formula & space group & system & theory & remark & result & experiment \\
\hline
alpha-Al2O3 & R-3c & Ca on Al's site next to a vacancy of Al & r²SCAN & Ca_Al–v_Al(+1) can rearrange into a lower defect; a lower state of Ca_Al–v_Al(+1) may be missing; Ca_Al–v_Al can rearrange into a lower defect; the host may rearrange around v_Al(+1); v_Al can rearrange into a lower defect & pair binding energy for ($\mathrm{Ca_{Al}}$-$\mathrm{V_{Al}}$)$^{+}$ from $\mathrm{Ca_{Al}}^{0}$ + $\mathrm{V_{Al}}^{+}$ (positive = bound) 1.44 eV & - \\
LaGaOS$_2$ & Pbcm & - & r²SCAN & - & % change in a per 1% change in cell volume 0.28; Δb/b (%) per 1% ΔV/V 0.40; Δc/c (%) per 1% ΔV/V 0.31 & - \\
La$_2$W$_3$O$_{12}$ & C2/c & - & r²SCAN & - & B$_0$ 62 GPa & bulk modulus 63.4 GPa (powder, diamond-anvil-cell XRD to 6 GPa) \\
PbAs$_3$ & C2/m & - & Meep, on r2SCAN & - & contrast for dense lines and spaces on the mask 92.1 %; mask's best-focus shift between two pitches 14.5 nm & - \\
Li$_3$HfV$_2$S$_6$ & C2/m & - & r2SCAN shifted to the HSE06 gap & - & computed absorption threshold measured from the band-gap energy 0.03 eV; direct absorption onset at α = 10 μm⁻¹ 1.38 eV; direct optical absorption coefficient α at λ = 589 nm 0.00 per μm; limiting efficiency of a 0.5-micrometre-thick solar cell based on the direct absorption spectrum 26.5 % & - \\
ScHf$_2$Ti$_3$ & P$\bar{6}$2m & - & r²SCAN & - & 400–700 nm absorption cross section per volume of a sphere in water in the small-particle limit 12 μm²/μm³; 700–1350 nm absorption cross section per volume of a sphere in water in the small-particle limit 4.4 μm²/μm³ & - \\
CuMnCl$_3$I & P1 & - & PBEsol+DMFT & - & largest local d moment surviving at long times in the paramagnet 4.081 μB; highest instantaneous on-site magnetic moment of the d electrons 4.164 μB & - \\
BaVN2 & Cmce & - & r²SCAN & - & maximum polar-mode LO frequency ω$_{LO}$ 840 cm⁻¹ & - \\
Co$_4$Sn & R$\bar{3}$m & double counting: fixed, bands: r2scan, kelvin: 600 & r2SCAN+DMFT at 600 K with a fixed double counting, paramagnetic & - & computed paramagnetic-phase band gap from dynamical mean-field theory 0.0 eV & - \\
Li2Pd3Ag4 & C2/m & - & r²SCAN & - & bulk resistivity times mean free path along the axis where the product is largest 17.0 ×10⁻¹⁶ Ω m² & - \\
C$_{14}$H$_{11}$N$_3$O$_5$ & P$\bar{1}$ & - & r2SCAN+rVV10 & - & m$_e$* 8.60 m_e & - \\
HfNbCAs & P$\bar{6}$m2 & - & r²SCAN & - & enthalpy of formation -0.94 eV per atom & - \\
Sc6MnIr5 & Cmmm & - & r²SCAN & - & Sc–Ir nearest-neighbor distance 2.75 Å; Sc–Mn nearest-neighbor distance 2.83 Å & - \\
La2Mo2O9 & P1 & - & r²SCAN & signs depend on the cell's orientation & linear EO (Pockels) coefficient r$_{33}$ 1.03 pm/V; linear EO (Pockels) coefficient r$_{62}$ -1.02 pm/V; linear EO (Pockels) coefficient r$_{53}$ -0.71 pm/V; linear EO (Pockels) coefficient r$_{32}$ -0.58 pm/V; linear EO (Pockels) coefficient r$_{61}$ 0.52 pm/V; linear EO (Pockels) coefficient r$_{51}$ 0.06 pm/V & - \\
Ni3SiP & Pmc21 & - & r²SCAN & - & L* 80; CIE a* -1; CIELAB b* 5; C* 5 & - \\
amorphous N$_{57.14}$Si$_{42.86}$ & - & $\mathrm{Hf_{Si}}$, average over sites, Fermi level at the valence band maximum, relative to hcp Hf and Si & r²SCAN & the same calculation in HSE06 failed its lab check in oxides; a learned potential made the glass & defect formation enthalpy in charge state +1 0.05 eV; defect formation enthalpy in charge state 0 0.10 eV; defect formation enthalpy in charge state -1 2.67 eV & - \\